Computed values

According to MACE-MPA-0 (machine-learned potential), Zn2GaMg (space group C2/m) has a Debye characteristic temperature from elastic data of 180.3 K. According to r²SCAN, B2Al5P7 (space group R3m) (at 8 GPa) has a mh* (harmonic average over directions) of 0.399 m₀. According to r2SCANh, aluminum (space group Fm3̄m, #225) has an average volume per atom of 15.8 Å³/atom. As measured, Al (Fm-3m) has a volume of 16.60 Å³/atom (diffraction). According to HSE06 with spin–orbit coupling, Ba₂ZnZrS₅ (space group Cmc2₁, #36) has a Seebeck coefficient along a at zero doping and T = 900 K of -809 μV K⁻¹ and an intrinsic b-axis thermopower at 900 K of 787 μV K⁻¹.